{"formula": "BeMgSe2", "sg": "P3m1", "xc": "PBEsol", "remark": "without LO-TO splitting", "ω_max(Γ) [cm^-1]": 508}
{"formula": "AlBe2F7", "sg": "P6_3/m", "xc": "r2SCAN+rVV10", "remark": "without LO-TO splitting", "ω_max(Γ) [cm^-1]": 975}
{"formula": "BaLaAgCl6", "sg": "P3", "xc": "r2SCAN+rVV10", "remark": "without LO-TO splitting", "ω_max(Γ) [cm^-1]": 235}
{"formula": "rock-salt RbBr", "sg": "Fm-3m", "case": "at 1.5 GPa", "xc": "rSCAN", "remark": "without LO-TO splitting", "ω_max(Γ) [cm^-1]": 107, "lab value": "RbBr (Fm-3m): highest zone-centre phonon = 88 cm⁻¹ (film, far-infrared transmission)"}
{"formula": "Nb3MoN4", "sg": "P-6m2", "xc": "r2SCAN", "remark": "without LO-TO splitting", "ω_max(Γ) [cm^-1]": 663}
{"formula": "chalcopyrite silver indium telluride", "xc": "PBEsol", "remark": "without LO-TO splitting", "ω_max(Γ) [cm^-1]": 165, "lab value": "highest zone-centre phonon = 168 cm⁻¹ (far-infrared reflectivity)"}
{"formula": "MnFeNi2", "sg": "P4/mmm", "xc": "SevenNet-0 (machine-learned potential)", "remark": "without LO-TO splitting", "ω_max(Γ) [cm^-1]": 239}
{"formula": "alpha-sodium cobalt oxide", "xc": "PET-OMAD-S (machine-learned potential)", "remark": "without LO-TO splitting", "ω_max(Γ) [cm^-1]": 578, "lab value": "highest zone-centre phonon = 586 cm⁻¹ (powder, Raman scattering)"}